According to DFT (PBEsol), GaAs (P = 1 GPa) has a volume of 22.4 Å³/atom. Experimentally, GaAs (F-43m) at ambient pressure has a volume of 22.59 Å³/atom (diffraction).